crystal & space group & case & experiment & functional & remark & result \\
\hline
chalcopyrite BeGeAs$_2$ & - & - & - & r²SCAN & - & volume 19.8 Å³ per atom \\
SrHfTe$_3$ & C2/m & - & - & r2SCAN+rVV10 & - & bulk modulus 27 GPa \\
Ba$_3$GaS$_4$Br & Pnma & at a temperature of 300 K & - & r2SCAN+rVV10 & - & frequency below which heat is carried in 100 nm grains (50%) 35 cm-1; frequency below which heat is carried in 100 nm grains (90%) 109 cm-1 \\
tin thiohypodiphosphate & Pc & - & - & r²SCAN & - & mean Bader charge (Sn) 1.14 e; mean Bader charge (P) 1.34 e; mean Bader charge (S) -0.83 e \\
SrCa$_2$PN & P4/mmm & - & - & r2SCAN + SOC & The undoped crystal's own electrons and holes change the coefficient by 10 μV/K or more up to 10¹⁸ per cm³ at 900 K, and the second set's often at heavier doping and lower temperature too. Those values hang on the gap, and on giving electrons and holes the same relaxation time. r2SCAN usually makes a gap too narrow. HSE06 gives these bands a gap of 1.17 eV & undoped conductivity over relaxation time (a, 600 K) 0.0014 ×10¹⁸ per Ω m s; undoped conductivity over relaxation time (a, 900 K) 0.030 ×10¹⁸ per Ω m s; undoped conductivity over relaxation time (c, 600 K) 0.0057 ×10¹⁸ per Ω m s; undoped conductivity over relaxation time (c, 900 K) 0.10 ×10¹⁸ per Ω m s \\
Mn$_2$RhZn & F$\bar{4}$3m & - & - & r²SCAN & - & colour CIELAB (L*) 78; colour CIELAB (a*) 0.00; colour CIELAB (b*) -1; colour CIELAB (C*) 1 \\
AgPN2 & I-42d & at 600 K & - & r²SCAN & - & median free path (heat carriers) 41 nm; median speed (heat carriers) 3.3 km/s; median lifetime (heat carriers) 15 ps \\
LaRuSnSi & P21/m & on the lattice of LaRuGeSi & - & MACE-MPA-0 (machine-learned potential) & - & bulk modulus 160 GPa \\
CsTbS2 & P63/mmc & - & - & SevenNet-l3i5 (machine-learned potential) & - & lowest optical phonon at the zone centre (negative if imaginary) 32.07 cm⁻¹ \\
Ti3InH & Pm-3m & - & - & r²SCAN & - & electrons per atom (filled shells, Ti 3d) 3.0; band centre from the Fermi level (filled shells, Ti 3d) -1.41 eV; electrons per atom (filled shells, In 5s) 1.2; band centre from the Fermi level (filled shells, In 5s) -6.43 eV; electrons per atom (filled shells, In 5p) 2.8; band centre from the Fermi level (filled shells, In 5p) -2.51 eV \\
Ti$_3$Ni$_2$Zn$_3$ & P$\bar{6}$2m & - & - & r²SCAN & - & net magnetic moment 0.00 μB per atom \\
Tb$_3$ONSe$_2$ & C2/m & vanadium substituting for Tb, on the 4i (0.39, 0, 0.06) site & - & r2SCAN with HSE06 band edges & further charges may be stable & emission width at 300 K (electron capture at charge +2) 0.61 eV \\
BaCaSn & Pnma & - & - & r²SCAN & - & highest mode slope 7.7 cm-1/GPa; highest mode Gruneisen parameter 1.33; least Gruneisen parameter of modes from 50 cm-1 0.8; bulk modulus 30 GPa \\
Y3RhAl3Sn2 & P-62m & - & - & r²SCAN & - & quadrupole coupling size (Al) 9.81 MHz; highest NQR line (Al) 2.94 MHz; field gradient Vzz (Sn) -14.9 ×10²¹ V/m²; field gradient's asymmetry (Sn) 0.00 \\
W3Ge & Pm-3n & - & - & r²SCAN & - & interband ε2 (0.5 eV) 70; interband ε2 (0.75 eV) 35; interband ε2 (1 eV) 32; interband ε2 (1.25 eV) 20; interband ε2 (1.5 eV) 14; interband ε2 (2 eV) 26 \\
Ti$_8$ON$_3$ & C2/m & - & - & r²SCAN & - & bulk modulus 191 GPa \\
Hf$_2$RuIr & Cmcm & - & - & r²SCAN & - & elastic constant (C44) 82.8 GPa; elastic constant (C55) 101 GPa; elastic constant (C66) 26.4 GPa \\
TaMoC & C2/m & - & - & r²SCAN & - & resistivity times mean free path along worst axis 16.0 ×10⁻¹⁶ Ω m² \\
C$_7$H$_{13}$FeNO$_9$ & P$\bar{1}$ & - & - & r2SCAN+U+rVV10 & - & energy above hull 100 meV/atom; density 1.95 g/cm³ \\
Ge$_4$Si$_{11}$C & Cm & - & - & GGA-PBEsol & - & density of states within about 0.4 eV of the Fermi level 0.079 states/eV per atom \\
MgTiIrGa & F$\bar{4}$3m & 193Ir Mössbauer resonance & - & r²SCAN & - & isomer shift against Ir metal (Ir) 1.24 mm/s; quadrupole splitting (Ir) 0.00 mm/s \\
zinc sulfide & P6$_3$mc & P = 2.5 GPa & ZnS (4-layer polytype, P63mc) at ambient pressure: volume 19.81 Å³/atom (diffraction) & r²SCAN & - & volume 19.0 Å³ per atom \\
Li2TiV3O8 & R-3m & - & - & HSE & - & sizes of the largest moments within atomic spheres (V) 1.44 μB \\
Pt2Cu5Ni & I4/mmm & -2% biaxial strain in the (100) plane & - & AM05 & doubtful: the average over energy may be far from the value at the Fermi level itself, and can even change the other way & density of states within about 0.2 eV of the Fermi level 0.766 states/eV per atom \\